Simulation summary

| formula | space group | theory | result | expt. |
|---|---|---|---|---|
| GeIBr2 | C2/m | r2SCAN+D3(BJ) | calculated smallest direct gap 2.613 eV | - |
| YCu6Ge2 | P4/mmm | r²SCAN | mean Bader charge (Y) 1.72 e; mean Bader charge (Cu) -0.07 e; mean Bader charge (Ge) -0.64 e | - |
| tetragonal MnFe2CoAl4 | P4/mmm, no. 123 | r²SCAN | largest atomic moment 3.06 μB; magnetisation 0.20 T; size of the spin polarisation at Fermi level 31 %; lead of parallel spins over the best other order -36 meV per magnetic atom | - |
| alpha-Si3N4 | - | GGA-PBEsol | lowest optical phonon at the zone centre (negative if imaginary) 190.9 cm⁻¹; mean electronic relative permittivity 4.329; long-wavelength refractive index (mean over directions) 2.080; birefringence (extraordinary less ordinary index) -0.017 | refractive index = 2.1 (α, single crystal); Si3N4 (P63/m): electronic permittivity = 4 |